- InKH (R-3m, no. 166): r²SCAN+rVV10 volume 25.8 Å^3/atom
- Au3V2P3 (P2_1/m, no. 11): r²SCAN+rVV10 volume 15.2 Å^3/atom
- BaVSbO6 (P312): GGA-PBEsol volume 14.7 Å^3/atom
- InPd3Mg2 (P-3m1, no. 164): r²SCAN volume 16.3 Å^3/atom
- In6Sr2Si (P-3m1, no. 164): GGA-PBEsol volume 26.2 Å^3/atom
- LaYMo2C3 (Cm): r²SCAN volume 15.9 Å^3/atom
- PtTiZr (P4/nmm, no. 129): HSE03 volume 17.9 Å^3/atom
- AgTaCl6 (R-3), +1.5% biaxial strain in the (0001) plane: HSE volume 27.4 Å^3/atom
- PdGa2 (I4/mcm): HSE12s volume 16.5 Å^3/atom
- samarium(III) nitride (Fm-3m, no. 225): r²SCAN volume 16.1 Å^3/atom [measured: volume = 15.89 Å³/atom (diffraction)]
- Y2Ba3F12 (P4/mbm, no. 127): r²SCAN volume 15.7 Å^3/atom
- CuGa(Te0.75Se0.25)2 (I-42d, no. 122), random-alloy phase: r²SCAN+rVV10 volume 25.5 Å^3/atom
- Ni3Fe (C2/m, no. 12): r²SCAN volume 10.9 Å^3/atom [measured: Ni3Fe (Pm-3m): volume = 11.14 Å³/atom (diffraction)]
- IrLaGe (P-6m2, no. 187): HISS+SOC volume 22.4 Å^3/atom
- IrCr2 (Cmcm, no. 63): BEEF-vdW volume 12.8 Å^3/atom
- Y2CSe (R-3m): r²SCAN volume 20.2 Å^3/atom